First-principles data

With r²SCAN with the coupling to phonons, we obtain for YB2C2 [P4/mbm] (spin-orbit: if heavy) a linear specific heat coefficient γel (r2SCAN, incl. any SOC correction) of 3.16 mJ/(mol K²). Measurements on it find a Sommerfeld coefficient of 3.15 mJ/(mol K²) (below 1.6 K, by heat capacity, on a textured polycrystal). With r²SCAN with the coupling to phonons, we obtain for D023-Ga3Zr [I4/mmm] a linear specific heat coefficient γel (r2SCAN, incl. any SOC correction) of 2.52 mJ/(mol K²). Measurements on Ga3Zr (tetragonal, I4/mmm) find a Sommerfeld coefficient of 2.5 mJ/(mol K²).